Experimental results

| compound | volume of the conventional unit cell [Å³], lab-measured |
|---|---|
| U(HO2)2 (Cmce, Z = 4, single crystal, single-crystal X-ray diffraction) | 300.1 |
| Mn3Fe2Ge3O12 (garnet, Ia-3d, Z = 8, X-ray diffraction) | 1766 |
| C3HCl2 (P21/c, Z = 4, 150 K, diffraction) | 375.2 |
| LaYbSe3 (Cmcm, Z = 4) | 528.2 |
| P (Cmce, 8 atoms per cell, diffraction) | 153.1 |
| Cu3PSe4 (enargite, orthorhombic, Pmn21, Z = 2, powder XRD with Rietveld refinement) | 327.2 |
| Na3InAs2 (P21/c, Z = 8, diffraction) | 1148 |
| CeTiGe (P4/nmm, 6 atoms per cell, powder X-ray diffraction) | 136.6 |
| YbPtSb (half-Heusler MgAgAs type, F-43m, 12 atoms per cell, X-ray diffraction) | 270.8 |
| Ti5Si3 (hexagonal, P63/mcm, 16 atoms per cell, reaction product grain in brazed joint, slight oxygen content, electron diffraction) | 245.6 |
| Zr2Cr4Si5 (Ibam, Z = 4, diffraction) | 615.7 |
| AuZn3 (cubic Pm3n, Pm-3n, Z = 8) | 490.6 |
| C14H14B2N2O12Pt (P-1, 45 atoms per cell, 173 K, diffraction) | 445.4 |
| MoTe2 (C7, P63/mmc, 6 atoms per cell) | 149.4 |
| C17H22O5S (P1, Z = 1, 100 K, diffraction) | 410 |
| La2NiO4 (Cmce, 28 atoms per cell, diffraction) | 376.3 |